{"compound": "tetragonal TaSiAs", "space_group": "P4/nmm, tetragonal", "method": "r²SCAN", "shear modulus [GPa]": 109, "modulus of elasticity in tension [GPa]": 269, "transverse contraction ratio": 0.23, "crystallographic density D_x [g cm⁻³]": 9.77, "hydrostatic bulk modulus [GPa]": 169, "A_U": 0.16}
{"compound": "monoclinic Y3PTe2", "space_group": "C2/m, monoclinic", "method": "r2SCAN+rVV10", "density of electronic states at ε_F [per eV per atom]": 0.42}
{"compound": "sulvanite-type Cu3VTe4", "method": "r2SCAN+rVV10", "average Bader volume of Cu [Å³]": 15.7, "average Bader volume of V [Å³]": 11.7, "average Bader volume of Te [Å³]": 35.3}
{"compound": "trigonal LaScNi2Si2", "space_group": "P-3m1, trigonal", "method": "r²SCAN", "electron–phonon mass-enhancement parameter λ": 0.39, "share of the total EPC constant due to the three lowest-frequency phonon branches [%]": 37, "superconducting transition temperature [K]": 0.25, "T_c^aniso [K]": 0.31, "Tc (McMillan) [K]": 0.28, "critical temperature T_c estimated with the Allen–Dynes equation [K]": 0.29}
{"compound": "monoclinic TlCaCdBr5", "space_group": "C2/c, monoclinic", "method": "r2SCAN+rVV10", "electron occupation of the 6s subshell per thallium atom": 2.0, "DOS-weighted average of E − E_VBM over occupied Tl 6s states [eV]": -3.11, "electron occupation of the 6p subshell per thallium atom": 0.8, "electron occupation of the 4d subshell per cadmium atom": 10, "DOS-weighted average of E − E_VBM over occupied Cd 4d states [eV]": -7.19, "electron occupation of the 4p subshell per bromine atom": 5.6}
{"compound": "Ca2Pd3SnGe4", "space_group": "P-4m2", "method": "r²SCAN", "mean atoms-in-molecules (AIM) charge on Ca [e]": 1.43, "mean atoms-in-molecules (AIM) charge on Pd [e]": -0.79, "mean atoms-in-molecules (AIM) charge on Sn [e]": 0.26, "mean atoms-in-molecules (AIM) charge on Ge [e]": -0.19}
{"compound": "cubic AuRhCuZn", "space_group": "F-43m, cubic", "method": "GGA-PBEsol", "N(E) within ~0.2 eV of E_F [states/eV per atom]": 0.215, "average Fermi velocity [10⁵ m/s]": 8.133, "Hill-averaged shear modulus G_H [GPa]": 56.08, "isotropic Young's modulus in the Voigt–Reuss–Hill (VRH) scheme [GPa]": 153.0, "elastic stiffness coefficient c11 [GPa]": 216.8, "elastic stiffness coefficient c12 [GPa]": 173.9}
{"compound": "cubic ZnMn2S4", "space_group": "Fd-3m, cubic", "system": "neutral Zn vacancy (V_Zn), at the Zn-rich extreme", "method": "r²SCAN", "formation energy without structural relaxation [eV]": 2.28, "ΔM_tot [Bohr magnetons]": -2}
{"compound": "rhombohedral SnSb2Te4", "space_group": "R-3m, rhombohedral", "system": "-1.2% (0001) biaxial strain", "method": "rVV10", "V/N [Å3/atom]": 33.7, "experiment": "unstrained SnSb2Te4 (R-3m): volume = 31.94 Å³/atom (diffraction)"}
{"compound": "orthorhombic TaRuAl", "space_group": "Imma, orthorhombic", "method": "HSEsol", "min. optical phonon freq. at Γ (imag. as negative) [cm⁻¹]": -116.3}
{"compound": "tetragonal FeRuAl2", "space_group": "P4/mmm, tetragonal", "method": "r²SCAN", "volume-normalized absorption cross section of a small nanosphere in water (400–700 nm) [μm²/μm³]": 20, "volume-normalized absorption cross section of a small nanosphere in water (700–1350 nm) [μm²/μm³]": 4.8}
{"compound": "monoclinic SrCaCdS3", "space_group": "C2/c, monoclinic", "method": "rev-vdW-DF2", "calculated E_g (direct) [eV]": 2.185}